We ran PBEsol on fluorite-type PtGa2 (space group Fm-3m) (-1% biaxial strain in the (110) plane) and found that its total EPC strength λ is 0.665 and its electronic mean free path at T = 300 K is 7.742 nm.
When hexagonal Ba2(NO3)(OH)3 (space group P-62m) is calculated with PBE, the net magnetization is 0.00 μ_B/atom.
When trigonal Al3NP2 (space group P3m1) is calculated with PBEsol, the wavenumber of the lowest-lying optical phonon at the Brillouin zone centre (negative if imaginary) is 86.78 1/cm.
When orthorhombic Cs2MgTiS4 (space group Fddd) is calculated with PBE, the net magnetization is 0.00 μ_B/atom.
We ran r2SCAN+rVV10 on orthorhombic Lu5Si6O17I5 (space group Fmmm) and found that its net magnetization is 0.00 μ_B/atom.
We ran r2SCAN on tetragonal Ba3Mn4Pd2As6 (space group I4/mmm) and found that its theoretical density is 6.17 g cm⁻³, its decomposition energy (negative if stable) is 24 meV/atom, its energy of cohesion is 3.88 eV/atom and its DOS(E_F) is 0.25 per eV per atom.
When Li3Zn2PN4 (space group I-42m) is calculated with HSE06, the theoretical electronic band gap is 3.98 eV.
When tetragonal InAl2As3 (space group I-4m2) is calculated with PBEsol, the theoretical density is 4.436 g cm⁻³, the avg. NN distance r_NN is 2.493 Å, the length of lattice vector a is 4.118 Å, the cell parameter along the c axis is 17.37 Å and the As-site bond length averaged over the 4 nearest neighbours is 2.519 Å.
We ran HSE06 on PbI2 (space group P42/mnm) and found that its theoretical electronic band gap is 2.55 eV. Experimentally, PbI2 (P-3m1) has a band gap of 2.32 eV (298 K, direct).
We ran PBEsol on Ag (space group Fm-3m) and found that its electronic mean free path at T = 300 K is 52.67 nm.
We ran HSE06@PBE on rhombohedral strontium nitride iodide (Sr2NI) (space group R-3m) and found that its theoretical electronic band gap is 2.98 eV.
We ran PBEsol on AlB2-type NbB2 (space group P6/mmm) and found that its volume per atom is 9.1 Å3/atom.
When cubic caesium potassium antimonide is calculated with PBE0@PBE, the theoretical electronic band gap is 2.18 eV. In the lab, CsK2Sb (Fm-3m) shows a band gap of 1.0 eV (cubic, AlCu2Mn type, p-type).
We ran HSEsol on cubic Ca2OsGaO6 (space group Fm-3m) (remark: not the ground state) and found that its maximum atom-resolved spin moment is 1.391 μB.
When rhombohedral LiCoFe4O8 (space group R3m) is calculated with r2SCAN+U, the theoretical density is 4.82 g cm⁻³ and the decomposition energy (negative if stable) is 46 meV/atom.
When Fe3V2O8 (space group C2/m) is calculated with r2SCAN+U, the volume per atom is 10.9 Å3/atom.
We ran HSE06 on rhombohedral RbTlO2 (space group R-3m) and found that its volume per atom is 16.7 Å3/atom.
When cubic manganese monoselenide (MnSe) (space group Pm-3n) is calculated with r2SCAN, the volume per atom is 22.0 Å3/atom. As measured, MnSe (P63mc) has a volume of 24.70 Å³/atom (diffraction).
We ran PET-OMAD-S (machine-learned potential) on tetragonal CuRh (space group P4/mmm) and found that its G_H is 71.74 GPa, its aggregate Young's modulus Y (VRH) is 194.0 GPa, its highest Γ-point phonon frequency of the simulation cell is 260.3 1/cm, its mixing energy relative to Rh and Cu in the Fm-3m structure is 140.6 meV/atom, its Poisson's ratio (Voigt–Reuss–Hill average) is 0.352 and its longitudinal sound velocity v_l (polycrystalline) is 5.343 km s⁻¹.
When zinc-blende CdTe (space group F-43m) is calculated with bond-order (force field), the volume per atom is 34.1 Å3/atom. In the lab, it shows a volume of 34.01 Å³/atom (diffraction).
When orthorhombic RbAuSe (space group Cmcm) is calculated with HSE06, the heat of formation is -0.83 eV/atom.
When monoclinic HfZr2Cl6 (space group Cm) is calculated with r2SCAN+rVV10, the heat of formation is -1.99 eV/atom.
We ran r2SCAN on hexagonal FeRu2Be3 (space group P6_3/mmc) and found that its net magnetization is 0.00 μ_B/atom.
When orthorhombic NaSi2P3 (space group Cmc2_1) (start: r²SCAN) is calculated with GW (G0W0 from r2SCAN), the theoretical electronic band gap is 2.28 eV.